Simulation summary

| Compound | Space group | Case | Theory | Remark | Result | experiment |
|---|---|---|---|---|---|---|
| CuBaTeF | #129 | - | r2SCAN shifted to the HSE06 gap | - | zero-frequency electronic refractive index 2.46; electronic part of the relative permittivity (ε_el) 6.04; RI at 589 nm 2.66; optical birefringence (λ → ∞) 0.179; 589 nm birefringence 0.273; photon energy at which the direct absorption coefficient reaches 1 μm⁻¹ 2.65 eV | - |
| Co₄Zr₄Ge₇ | #139 | - | HSE06 | - | maximum absolute local magnetic moment on Co (atomic-sphere integration) 1.14 μB | - |
| Nb3W3Mo2 | Cmm2 | +1% uniaxial strain along [100] | PBEsol | - | calculated energy gap 0.00 eV | - |
| Au₂BaSiSe₃S | #1 | - | r2SCAN | signs depend on the cell's orientation | second-order NLO tensor element d22 -1.45 pm/V; second-order NLO tensor element d11 1.15 pm/V; second-order NLO tensor element d31 0.08 pm/V; second-order NLO tensor element d14 0.02 pm/V | - |
| Mn₃Si₂Se₆ | #163 | - | r2SCAN | - | valence band effective density of states N_v at 300 K 7.1e+19 cm^-3; energy offset ΔE to the next same-spin valence band 0.00 eV; energy separation between the spin-up and spin-down valence-band maxima 0.25 eV | - |
| RhIr | P-3m1 | - | PBEsol+DMFT | - | largest long-lived d-shell local moment in the paramagnetic state 0.152 μB; largest instantaneous d-shell moment m_inst 1.312 μB; quasiparticle mass renormalisation 1.136 | - |
| Sr3AlHO4 | I4/mcm | (112) surface, ending in half a plane of Sr4O2 over 2 O | r2SCAN | - | isotropic surface stress f (tensile positive) -0.4 N/m | - |
| PdMg₂O₄ (010) | #65 | top layer PdO₂, then O, from the bulk band edges | r2SCAN | - | surface electron affinity (EA) 5.01 eV | - |
| Pd₁₂NiMn₃ | #123 | - | r2SCAN | - | unscreened plasma frequency 5.34 eV; Fermi-surface rms average of v_F 4.29 ×10⁵ m/s; figure of merit ρ_0λ 10.1 ×10⁻¹⁶ Ω m²; minimum unscreened plasma frequency 5.18 eV; maximum Drude plasma frequency 5.42 eV; ρλ product along the best axis 9.61 ×10⁻¹⁶ Ω m² | - |
| InRbTe₂ | #140 | - | HSE06+SOC | - | intrinsic conductivity per unit relaxation time (σ/τ) at T = 900 K 0.00029 ×10¹⁸ per Ω m s | - |
| InY₃S | #63 | - | r2SCAN+rVV10 | - | cell volume per atom 26.2 Å³/atom | - |
| TlHF₂ | #166 | - | vdW-DF3-opt2 | - | cell volume per atom 19.5 Å³/atom | - |
| Al2Ge2O7 | C2/m | - | r2SCAN | - | cell volume per atom 10.7 Å³/atom | Al2Ge2O7 (C2/c): volume 11.39 Å³/atom (diffraction) |
| Au₂RbFr | #38 | - | r2SCAN | - | hole eff. mass (c direction) 0.23 m0; a-axis hole effective mass 0.59 m0; b-axis hole mass m_h,b 0.62 m0 | - |
| interface of InAsSb (75% Sb) with InGaSb (68.75% In) on In₀.₈₁₂₅Ga₀.₁₈₇₅Sb(001) | - | - | HSE06+SOC | a layer has next to no gap | CBO (In₀.₆₈₇₅Ga₀.₃₁₂₅Sb relative to InAs₀.₂₅Sb₀.₇₅) 0.213 eV; VBO (InAs₀.₂₅Sb₀.₇₅ relative to In₀.₆₈₇₅Ga₀.₃₁₂₅Sb) -0.110 eV; calculated band gap E_g of InAs₀.₂₅Sb₀.₇₅ -0.090 eV; calculated band gap E_g of In₀.₆₈₇₅Ga₀.₃₁₂₅Sb 0.013 eV | - |
| CrLaTeO₆ | #163 | T/K = 300 | r2SCAN+U | - | phonon frequency below which 50% of the heat is carried 72 1/cm; phonon frequency below which 90% of the heat is carried 296 1/cm | - |